WMoSe2S2 [P3m1]
functional: r2SCAN+rVV10
calculated minimum direct band gap: 0.68 eV
calculated E_gap with SO coupling: 0.45 eV
experiment: WMoSe2S2 (alloy, P63/mmc): optical gap = 1.74 eV (nanostructure, UV-Vis absorbance)

Cu₂MgSiTeSe₃ [Cm, No. 8], T/K = 600
functional: r2SCAN
median mean free path Λ of thermal energy carriers: 59 nm
median speed of heat-carrying phonons: 2.2 km/s
median lifetime of the phonons responsible for heat conduction: 19 ps